[r2SCAN] monoclinic Zn2CdRb2S4 in C2/m, no. 12, (010) facet, 3.9-Å-thick slab: CBM depth below vacuum = 1.6 eV
[the study of adsorption in BEEF-vdW (on RPBE's structures)] C15 Co2Zr, (100) facet: BEEF-vdW ensemble uncertainty in the H adsorption energy = 0.08 eV, BEEF-vdW ensemble uncertainty in the S adsorption energy = 0.32 eV, BEEF-vdW ensemble uncertainty in the adsorption energy difference between H and S = 0.30 eV
[r2SCAN] SrRhSbO6 in P312: electron occupation of the 2p subshell per oxygen atom = 4.9, normalized first moment of the occupied O 2p projected density of states about the VBM = -3.16 eV
[r2SCAN] tetragonal Pd3ZrSr2Sb4 in P-4m2, no. 115: mean Bader atomic volume of strontium = 19.9 Å³, mean Bader atomic volume of zirconium = 17.6 Å³, mean Bader atomic volume of palladium = 23.7 Å³, mean Bader atomic volume of antimony = 29.3 Å³
[r2SCAN] cubic Re3As7 in Im-3m, no. 229: cell volume per atom = 17 Å3/atom; vs experimental value: volume = 16.55 Å³/atom (diffraction)
[r2SCAN+rVV10] orthorhombic Ag8GeTe6 in Pmn2_1, no. 31: EFG tensor eigenvalue Vzz for Ge = -1.00 ×10²¹ V/m², Ge quadrupolar asymmetry parameter ηQ = 0.79, size of the Ge NMR quadrupolar coupling CQ = 4.73 MHz, highest Ge NQR frequency = 0.747 MHz
[HSE06] rhombohedral CeKO2 in R-3m, no. 166: max. abs. magnetic moment per Ce atom (within atomic spheres) = 0.93 μ_B
[HSE06] cubic Ga2CaO4 in Fd-3m, no. 227: calculated direct band gap = 4.59 eV, calculated Eg (with SOC) = 4.55 eV
[r2SCAN + spin-orbit coupling] triclinic C18H46Cl2N2O2Si2 in P-1, no. 2: valence-band spin splitting = 0.00 meV, spin-splitting parameter α of the valence band = 0.00 eV Å, conduction-band spin splitting Δc = 0.00 meV, SOC-induced spin-splitting parameter α (conduction band) = 0.00 eV Å
[PBEsol] trigonal W2TaN3 in P3m1, no. 156, neutral point defect V_W (site 1 of 4), supercell size: 48 atoms: density of states N(E) averaged over approximately EF ± 0.4 eV = 0.502 states/eV per atom
[r2SCAN] orthorhombic Ni9Sr2Ge in Cmmm, no. 65, (101) facet: surface formation energy = 1.5 J m⁻²
[r2SCAN] hexagonal Pb3Y5 in P6_3/mcm, no. 193: formation enthalpy = -0.7 eV atom⁻¹; vs experimental value: formation enthalpy = -519 kJ/mol (by direct synthesis calorimetry)
[r2SCAN + spin-orbit coupling] Zr2Ni2AlSb in I-42d (remark: The undoped crystal's own electrons and holes change the coefficient by 10 μV/K or more up to 10¹⁹ per cm³ at 600 K and up to 10²⁰ at 900 K, and the second set's often at heavier doping and lower temperature too. Those values, of which some even have their sign reversed, hang on the gap, and on giving electrons and holes the same relaxation time. HSE06 gives these bands a gap of 0.71 eV): intrinsic a-axis conductivity normalised by the relaxation time τ at 600 K = 0.028 ×10¹⁸ per Ω m s, intrinsic a-axis conductivity normalised by the relaxation time τ at 900 K = 0.46 ×10¹⁸ per Ω m s, intrinsic c-axis conductivity normalised by the relaxation time τ at 600 K = 0.022 ×10¹⁸ per Ω m s, intrinsic c-axis conductivity normalised by the relaxation time τ at 900 K = 0.38 ×10¹⁸ per Ω m s
[BEEF-vdW] Hf2SSe2Te in P3m1: cell volume per atom = 28 Å3/atom
[r2SCAN] SrAg2Sn2 in I4/mmm: EFG tensor eigenvalue Vzz for Sn = 7.07 ×10²¹ V/m², Sn quadrupolar asymmetry parameter ηQ = 0.00
[PBEsol] InS in Fm-3m: cell volume per atom = 22 Å3/atom; vs experimental value: InS (Pnnm): volume = 23.29 Å³/atom (diffraction)